Computed values

| Formula | Space group | Case | Method | Result | observed |
|---|---|---|---|---|---|
| ordered Cd0.5Zn0.5S | P-4m2 | - | DFT (PBEsol) | wavenumber of the lowest-lying optical phonon at the Brillouin zone centre (negative if imaginary) 66.61 cm⁻¹; αV/3 (300 K) 5.477 ppm/°C; mean Gruneisen parameter ⟨γ⟩ (300 K) 0.654; heat capacity Cp at room temperature 45.86 J/(mol K); S at 298.15 K 65.94 J/(mol K) | - |
| rhombohedral CuScO2 | - | - | DFT (PBEsol) | wavenumber of the lowest-lying optical phonon at the Brillouin zone centre (negative if imaginary) 134.7 cm⁻¹; αV/3 (300 K) 2.953 ppm/°C; α⊥c(300 K) 5.737 ppm/°C; CTE ∥ c at room temperature -2.614 ppm/°C; mean Gruneisen parameter ⟨γ⟩ (300 K) 0.480; heat capacity Cp at room temperature 78.76 J/(mol K) | - |
| naquite (FeSi) | - | - | PET-OMAD-S (machine-learned potential) | wavenumber of the lowest-lying optical phonon at the Brillouin zone centre (negative if imaginary) 198.7 cm⁻¹; αV/3 (300 K) 7.883 ppm/°C; mean Gruneisen parameter ⟨γ⟩ (300 K) 1.554; heat capacity Cp at room temperature 42.40 J/(mol K); S at 298.15 K 39.68 J/(mol K) | linear thermal expansion coefficient = 15.7 10⁻⁶/K (polycrystal, 273 K, dilatometry), heat capacity = 47.8 J/(mol K) (298.16 K), standard entropy = 11 cal/(mol K) (ε, 298 K) |
| defect chalcopyrite CdAl2Se4 | I-4 | - | DFT (PBEsol) | wavenumber of the lowest-lying optical phonon at the Brillouin zone centre (negative if imaginary) 64.78 cm⁻¹; αV/3 (300 K) 8.216 ppm/°C; mean Gruneisen parameter ⟨γ⟩ (300 K) 0.599; heat capacity Cp at room temperature 161.21 J/(mol K); S at 298.15 K 243.53 J/(mol K) | - |
| O3-NaCrO2 | R-3m | - | harmonic phonons (r²SCAN+U, with PBEsol+U's Born charges) | largest imaginary phonon frequency (r2SCAN+U, reported as negative, 0 if none) 0 cm⁻¹; highest r2SCAN+U phonon frequency 656 cm⁻¹; r²SCAN+U mean phonon frequency ⟨ω⟩ 372 cm⁻¹; r2SCAN+U top-to-bottom frequency ratio of the first phonon gap (1 if gapless) 1.08; phonon zero-point energy EZP from r2SCAN with a Hubbard U correction 69.1 meV/atom; S_vib (298 K, r2SCAN+U) 63.6 J/(mol K) | standard entropy = 81.2 J/(mol K) (hexagonal, 298 K) |
| ThPtGe | P63mc | - | PBEsol, quasi-harmonic to first order, at constant pressure, with the electrons' part, if any | PBEsol specific heat at constant pressure at room temperature 74.1 J/(mol K) | - |
| ZrSc3Ru4 | Im-3m | - | PET-OMAD-S (machine-learned potential) | αV/3 (300 K) 8.941 ppm/°C; mean Gruneisen parameter ⟨γ⟩ (300 K) 1.674; heat capacity Cp at room temperature 189.20 J/(mol K); S at 298.15 K 246.16 J/(mol K) | - |
| Fe4NiAl8 | I4/mmm | - | PBEsol, harmonic, at constant volume | vibrational heat capacity at 298 K from PBEsol harmonic phonon calculations 276 J/(mol K) | - |
| L12 LuAl3 | Pm-3m | - | DFT (PBEsol) | wavenumber of the lowest-lying optical phonon at the Brillouin zone centre (negative if imaginary) 188.8 cm⁻¹; αV/3 (300 K) 13.31 ppm/°C; mean Gruneisen parameter ⟨γ⟩ (300 K) 1.611; heat capacity Cp at room temperature 93.60 J/(mol K); S at 298.15 K 111.12 J/(mol K) | - |
| LiMgPdSn | F-43m | - | DFT (PBEsol) | wavenumber of the lowest-lying optical phonon at the Brillouin zone centre (negative if imaginary) 129.7 cm⁻¹; αV/3 (300 K) 17.31 ppm/°C; mean Gruneisen parameter ⟨γ⟩ (300 K) 1.881; heat capacity Cp at room temperature 94.80 J/(mol K); S at 298.15 K 128.60 J/(mol K) | - |
| SrAu2Si2 | I4/mmm | - | PET-OMAD-S (machine-learned potential) | wavenumber of the lowest-lying optical phonon at the Brillouin zone centre (negative if imaginary) 56.55 cm⁻¹; αV/3 (300 K) 16.52 ppm/°C; mean Gruneisen parameter ⟨γ⟩ (300 K) 2.281; heat capacity Cp at room temperature 121.05 J/(mol K); S at 298.15 K 191.95 J/(mol K) | - |
| La3ZrSb5 | P63/mcm | - | PBEsol, harmonic, at constant volume | vibrational heat capacity at 298 K from PBEsol harmonic phonon calculations 218.7 J/(mol K) | - |
| 2H-CuInO2 | P63/mmc | - | r²SCAN, quasi-harmonic to first order, at constant pressure | Cp(300 K) from r2SCAN 80.8 J/(mol K) | - |
| TaMo2 | I4/mmm | - | DFT (PBEsol) | wavenumber of the lowest-lying optical phonon at the Brillouin zone centre (negative if imaginary) 168.0 cm⁻¹; αV/3 (300 K) 4.861 ppm/°C; α⊥c(300 K) 4.810 ppm/°C; CTE ∥ c at room temperature 4.964 ppm/°C; mean Gruneisen parameter ⟨γ⟩ (300 K) 1.553; heat capacity Cp at room temperature 71.10 J/(mol K) | - |
| Lu3Pd3Sb2As | P-62m | - | a learned potential, quasi-harmonic to first order, at constant pressure, on a structure that the potential relaxed and DFT didn't | MLIP-predicted specific heat at constant pressure at room temperature 224.1 J/(mol K) | - |
| diamond cubic Si | Fd-3m | at a pressure of 4 GPa | DFT (PBEsol) | mean Gruneisen parameter ⟨γ⟩ (300 K) 0.203; heat capacity Cp at room temperature 19.62 J/(mol K); S at 298.15 K 19.41 J/(mol K) | Si (Fd-3m) at ambient pressure: Grüneisen parameter = 0.45 (298 K); Si (diamond cubic, Fd-3m) at ambient pressure: heat capacity = 19.5 J/(mol K); Si (diamond, Fd-3m) at ambient pressure: standard entropy = 18.8 J/(mol K) (298 K) |
| Li3As | P63/mmc | - | PET-OMAD-S (machine-learned potential) | S at 298.15 K 94.44 J/(mol K) | - |
| Be(CN)2 | P-43m | - | a learned potential, quasi-harmonic to first order, at constant pressure, on a structure that the potential relaxed and DFT didn't | MLIP-predicted specific heat at constant pressure at room temperature 79.5 J/(mol K) | - |
| NeCs2PdI6 | Fm-3m | element: Cs | PBEsol, harmonic | ω_upper/ω_lower for the first phonon band gap (PBEsol, 1 if none) 1.17; E_ZPE from PBEsol phonons 14.4 meV/atom; vibrational entropy at 298 K (PBEsol) 572 J/(mol K); vibrational heat capacity at 298 K from PBEsol harmonic phonon calculations 245 J/(mol K); PBEsol cesium phonon band center 36 cm⁻¹; Cs RMS thermal displacement per Cartesian direction at 298 K from PBEsol 0.244 Å | - |
| Mg3BiSb | P3m1 | temperature: 600 | self-consistent phonons (a learned potential corrected by r²SCAN, on DFT's structure as the potential relaxed it when warm) | SCPH lattice vibrational free energy at 600 K (r2SCAN-corrected machine-learned force field) -189.4 meV/atom; SCPH vibrational entropy S_vib at 600 K (r2SCAN-corrected potential) 279.0 J/(mol K); onset temperature of phonon stability (SCPH, ML potential corrected to r²SCAN) 0.0 K | - |
| NbN | I41md | - | DFT (PBEsol) | wavenumber of the lowest-lying optical phonon at the Brillouin zone centre (negative if imaginary) 223.0 cm⁻¹; αV/3 (300 K) 4.227 ppm/°C; α⊥c(300 K) 4.242 ppm/°C; CTE ∥ c at room temperature 4.197 ppm/°C; mean Gruneisen parameter ⟨γ⟩ (300 K) 1.513; heat capacity Cp at room temperature 36.62 J/(mol K) | NbN (cubic, Fm-3m): linear thermal expansion coefficient = 10.1 10⁻⁶/K (293 to 1273 K); NbN (fcc, Fm-3m): linear thermal expansion coefficient = 10.1 10⁻⁶/K; NbN (phase not stated): linear thermal expansion coefficient = 10.1 10⁻⁶/K (293 to 543 K), heat capacity = 10.3 cal/(mol K) (298 K) |
| Heusler ScPd2Sn | - | - | DFT (PBEsol) | wavenumber of the lowest-lying optical phonon at the Brillouin zone centre (negative if imaginary) 79.89 cm⁻¹; αV/3 (300 K) 15.10 ppm/°C; mean Gruneisen parameter ⟨γ⟩ (300 K) 2.727; heat capacity Cp at room temperature 101.08 J/(mol K); S at 298.15 K 167.04 J/(mol K) | - |
| SrCu2 | P6/mmm | - | a learned potential, harmonic, on a structure that the potential relaxed and DFT didn't | upper-to-lower edge frequency ratio of the lowest phonon band gap (machine-learning potential, 1 if no gap) 1; ZPE (MLIP) 21.5 meV/atom; MLIP vibrational entropy S_vib at 298 K 124.5 J/(mol K) | - |
| LiLuSi2O6 | C2/c | - | PBEsol, harmonic, at constant volume | vibrational heat capacity at 298 K from PBEsol harmonic phonon calculations 169 J/(mol K) | - |